First-principles data

At the HSE06 level, Sr3CuAg2As3 [R32] (-1% biaxial strain in the (10-10) plane) shows a calculated band gap of 0.00 eV.
According to SCAN0, zincblende BP (uniaxially strained by -2.4% along [001]) has a calculated band gap of 2.34 eV. When unstrained BP (F-43m) is measured, the band gap is 2.0 eV (300 K).
At the LDA level, Pb3SnS4 [R-3m] (+2.4% biaxial strain in the (0001) plane, other dimensions held) (remark: doubtful: the gap is so narrow that the bands may be crossed or inverted) shows a calculated band gap of 0.07 eV.
At the LDA level, IrF4 [Fdd2] (at 7.5 GPa) shows a calculated band gap of 0.00 eV.
According to HSE06, Tl3AsSe3 [P213, No. 198] has a calculated band gap of 1.55 eV. Experiment gives Tl3AsSe3 (R3m) a band gap of 1.3 eV.
At the HSE06 level, PbBi6O12 [P-1, No. 2] shows a calculated band gap of 1.74 eV.
At the HSE06 level, Cs2NaTl3Cl6 [C2/m, No. 12] shows a calculated band gap of 4.33 eV.
At the HSE06 level, Ba2Ag(BO3)2 [C2/m, No. 12] shows a calculated band gap of 2.04 eV.
According to DD-RSH-CAM with spin-orbit coupling, La2MgSnO6 [P21/c, No. 14] has a calculated band gap of 6.97 eV.
At the HISS level, Ta2MoN3 [R32, No. 155] (uniaxially strained by +1% along [0001]) shows a calculated band gap of 0.00 eV.
According to OFR2, ordered Mg0.4Cd0.6S [I-4m2, No. 119] (lattice fixed to that of Mg2Cd3Se5) has a calculated band gap of 1.59 eV.
At the HSE06 level, HfPtGe [P-62m] shows a calculated band gap of 0.00 eV.
According to HSE06+D3, 1T-HfS2 [P-3m1] has a calculated band gap of 1.97 eV. In experiments on HfS2 (P-3m1), the band gap is 2.01 eV (CdI2-type layered hexagonal, single crystal, 300 K, optical absorption).
According to r2SCAN+D3(BJ), In3GaSe3S [R3m] (+4.5% shear strain between [1-100] and [0001]) has a calculated band gap of 0.90 eV.
According to HSE06, NaPtAlO4 [Imma] has a calculated band gap of 3.70 eV.
At the r2SCAN level, Mg2ZnCd2S2Te3 [Cm] shows a calculated band gap of 1.30 eV.